Compound & Space group & Case & Functional & Remark & Result & measured \\
\hline
AgAlSn & P2$_1$/m & - & r²SCAN & - & formation energy 0.09 eV per atom & - \\
Co$_3$InSn$_5$ & P6/mmm & - & r²SCAN & - & saturation magnetic polarisation J$_s$ 0.081 T; spin polarisation P(E$_F$) -4 % & - \\
Y3CoO & P4/mbm & - & r²SCAN & - & ρ$_{calc}$ 5.780 g/cm3; avg. NN distance r$_{NN}$ 2.457 Å; lattice parameter a 6.487 Å; cell parameter along the c axis 4.665 Å; average of the 8 shortest interatomic distances from the Co site 3.043 Å & - \\
Y6Ir5Zn & Immm & - & r²SCAN & - & 450 nm reflectance 35 %; 550 nm reflectance 45 %; 633 nm reflectance 59 %; 650 nm reflectance 61 % & - \\
silver (001) coating on yttrium disilicate (110) (thortveitite type) & - & - & r2SCAN+rVV10 & this method failed a lab check: a work of adhesion's change between two substrates & separation work 0.73 J/m^2; W$_{ad}$ (capped at 2γ_metal) 0.73 J/m^2; equilibrium contact angle 116 ° & - \\
NaMgNpCl6 & P-31c & - & r2SCAN+U & - & minimum magnesium–chlorine bond distance d$_{min}$ 2.51 Å; minimum neptunium–chlorine bond distance d$_{min}$ 2.76 Å; minimum sodium–chlorine bond distance d$_{min}$ 2.87 Å & - \\
BaMnSe$_3$ & P2$_1$/m & - & r2SCAN+rVV10 & - & unscreened plasma frequency 1.33 eV; rms electron group velocity at E$_F$ 2.42 ×10⁵ m/s; figure of merit ρ$_{0λ}$ 73.4 ×10⁻¹⁶ Ω m²; lowest free-carrier plasma energy 1.21 eV; maximum plasma frequency 1.45 eV; resistivity scaling figure of merit ρλ for the best axis 60.5 ×10⁻¹⁶ Ω m² & - \\
MoO$_6$V$_3$ & R3 & double counting: fixed, kelvin: 600 & r2SCAN+DMFT at 600 K with a fixed double counting & - & magnetic-ion contribution to the states at the poorer edge of the DMFT gap (0 if there is no gap or a wide band sets it) 0.00 % & - \\
Pb4Gd3BiO14 & R-3m & - & r²SCAN & - & θ$_{CW}$ -7.5 K & - \\
Bi4TaO8Cl & P4/mmm & - & r²SCAN & - & m* of holes parallel to the (001) plane 1.2 m0 & - \\
C$_2$PTe$_3$Y$_6$ & C2/m & - & r²SCAN & - & bare conduction-electron plasma energy E$_p$ 2.53 eV; unscreened plasma energy (minimum over polarisation directions) 1.82 eV; lowest plasmon excitation energy 0.94 eV; above-plasmon transparency window width 0.51 eV; opaque-surface solar absorptance α$_{sol}$ 67 %; T$_{lum}$ (film thickness 10 nm) 41 % & - \\
Al$_5$NiZr$_2$ & Pbam & - & r²SCAN & - & imaginary part of the dielectric constant due to interband transitions at 0.5 eV 47; imaginary part of the dielectric constant due to interband transitions at 0.75 eV 37; imaginary part of the dielectric constant due to interband transitions at 1 eV 25; imaginary part of the dielectric constant due to interband transitions at 1.25 eV 24; imaginary part of the dielectric constant due to interband transitions at 1.5 eV 22; imaginary part of the dielectric constant due to interband transitions at 2 eV 20 & - \\
Ba$_3$NaNbO$_6$ & R$\bar{3}$c & - & r²SCAN & - & 1D u$_{rms}$(Na) at 298 K 0.109 Å; 1D u$_{rms}$(Ba) at 298 K 0.085 Å; 1D u$_{rms}$(Nb) at 298 K 0.067 Å; 1D u$_{rms}$(O) at 298 K 0.096 Å & - \\
Cl$_6$PuRb$_3$ & P2$_1$/c & - & r2SCAN+rVV10 & - & energy separation to the next valence band of the same spin 0.00 eV; energy offset to the valence-band maximum of the other spin channel 2.65 eV & - \\
glassy Ge$_{10}$In$_{19}$S$_{71}$ & - & - & r2SCAN+rVV10 & a learned potential made the glass & volumetric mass density 3.362 g/cm3; Young's modulus E 25.588 GPa; average coordination number 2.973; average bond length d$_{avg}$ 2.403 Å; formation energy per atom -0.331 eV per atom & - \\
ScTe & Fm$\bar{3}$m & NSP calculation & r²SCAN & - & average volume per atom 25.5 Å^3/atom & ScTe (P63/mmc): volume = 24.71 Å³/atom (293 K, diffraction) \\
LiS$_7$SiY$_3$ & P6$_3$ & - & r²SCAN & - & mean net atomic charge of Li from Bader analysis 0.88 e; mean net atomic charge of Y from Bader analysis 2.05 e; mean net atomic charge of Si from Bader analysis 2.72 e; mean net atomic charge of S from Bader analysis -1.39 e & - \\
Cr$_2$Se$_8$Zr & P$\bar{3}$m1 & at the lattice parameters of ZrMo$_2$Se$_8$ & mTASK & doubtful: the gap is so narrow that the bands may be crossed or inverted & calculated minimum direct energy gap 0.310 eV & - \\
Ca3PN & Pnma & - & r²SCAN & - & 1D u$_{rms}$(Ca) at 298 K 0.101 Å; 1D u$_{rms}$(P) at 298 K 0.104 Å; 1D u$_{rms}$(N) at 298 K 0.081 Å & - \\
tetragonal Ba$_4$Sb$_2$O (001)/silicon carbide (110) (F$\bar{4}$3m) & - & - & r2SCAN+rVV10 & - & ideal work of separation (W$_{sep}$) 0.78 J/m^2; shortest film–substrate distance 2.74 Å; interfacial dipole energy -1.51 eV & - \\
As$_3$Ca$_2$MnRh$_4$ & P$\bar{4}$m2 & - & r²SCAN & - & Mn 3d orbital occupancy per atom 5.6; centroid of the occupied Mn 3d PDOS (E$_F$ = 0) -2.99 eV; Rh 4d orbital occupancy per atom 8.4; centroid of the occupied Rh 4d PDOS (E$_F$ = 0) -2.86 eV; As 4s orbital occupancy per atom 1.6; centroid of the occupied As 4s PDOS (E$_F$ = 0) -12.10 eV & - \\
Au$_3$CuPd$_2$ & Cmmm & - & r²SCAN & - & real part ε$_1$ of the complex permittivity for 633 nm light -8.3; ε$_2$ at 633 nm 15 & - \\
RhRu$_5$ & C2/m & neutral Rh vacancy defect, 36-site supercell & BEEF-vdW & - & electronic density of states near the Fermi level (within about 0.4 eV) 0.965 states/eV per atom & - \\
trigonal titanium disulfide (0001) with a rhombohedral CuRhO$_2$ (10$\bar{1}$4) overlayer & - & - & r2SCAN+rVV10 with HSE06 band edges & - & valence band offset ΔE$_v$ (positive if lower in TiS$_2$) -0.82 eV; conduction band offset ΔE$_c$ (positive if lower in TiS$_2$) 0.86 eV & - \\